Computed values

Q: What does DFT (r2SCAN) give for C4H4N8O2 (P21/c)?
A: The hole mass (harmonic mean over directions) is 3.663 m_e.

Task: estimate the hybrid DFT (HSE06) result for Cu2GeTeS2 (Cc).
Answer: formation energy -0.35 eV per atom

Task: estimate the r2SCAN+rVV10 result for KAuS (potassium gold sulfide) (Cmcm) (at 300 K).
Answer: median speed (heat carriers along the worst direction) 1.2 km/s and median lifetime (heat carriers along the worst direction) 12 ps

Task: estimate the DFT (r2SCAN) result for the (101) surface plane of Al2GeSe (I-42d) (terminated by a half layer of Se, with Al beneath).
Answer: mean surface energy 0.93 J/m² and mean tensile surface stress averaged over directions 0.5 N/m

Q: What does hybrid DFT (HSE06) give for NaHg3F8 (sodium mercury fluoride) (Pm-3m)?
A: The sizes of the largest moments within atomic spheres (Hg) is 0.10 μB.

Q: What does r2SCAN+rVV10 give for tetragonal SiS2 (I-42d)?
A: The formation energy is -0.75 eV per atom.
When SiS2 (Ibam) is measured, the formation enthalpy is -250.6 kJ/mol, or -0.8658 eV/atom (298 K).

Q: What does DFT (r2SCAN) give for Mg2TaN3 (magnesium tantalum nitride) (Cmc21) (at 600 K)?
A: The lattice thermal conductivity is 15 W/(m K), the isotopically pure lattice thermal conductivity is 15 W/(m K), the lattice thermal conductivity in 100 nm grains is 8.5 W/(m K), the lattice thermal diffusivity is 5.3 mm²/s, the isochoric heat capacity is 2.85 MJ/(m³ K) and the heat capacity weighted anharmonic linewidth percent of frequency is 1.4.

Q: What does DFT (r2SCAN) give for the (131) surface plane of Sr-Cu-Ag compound SrCu4Ag (Cmmm)?
A: The surface energy is 1.05 J/m².

Q: What does r2SCAN+rVV10 give for C6H12MnN8O2 (C2/c)?
A: The theoretical least direct gap is 1.20 eV.

Task: estimate the r2SCAN+rVV10 result for C12H17NS (P21).
Answer: quadrupole coupling size (S) 41.8 MHz and highest NQR line (S) 22.3 MHz

Task: estimate the hybrid DFT (HSE06) result for BiInS3 (bismuth indium sulfide) (P21/m) (-1.6% biaxial strain in the (010) plane).
Answer: theoretical smallest direct gap 2.285 eV
In experiments on BiInS3 (Pnma), the band gap is 1.3 eV (film, 500 nm, optical absorption).

Task: estimate the DFT (r2SCAN) result for NaAgO2 (sodium silver oxide) (C2/c).
Answer: lowest optical phonon at the zone centre (negative if imaginary) 112.7 cm⁻¹

Q: What does DFT (r2SCAN) give for Ba4RuRe2O12 (barium ruthenium rhenium oxide) (R-3m)?
A: The distance to the next valence band is 0.00 eV.

Task: estimate the hybrid DFT (HSE06) result for an O vacancy (V_O) in Bi6WO12 (bismuth tungsten oxide) (R-3) (site 18f at 0.04 0.2 0.39).
Answer: transition level above valence band (+2/0) 2.07 eV and transition level below conduction band (+2/0) 1.25 eV

Task: estimate the DFT (r2SCAN) result for NbCo4Ir (F-43m).
Answer: magnetisation 1.18 T and spin polarisation at Fermi level -55 %

Task: estimate the DFT (PBEsol) result for LaPd7As2 (I4/mmm).
Answer: formation energy -0.53 eV per atom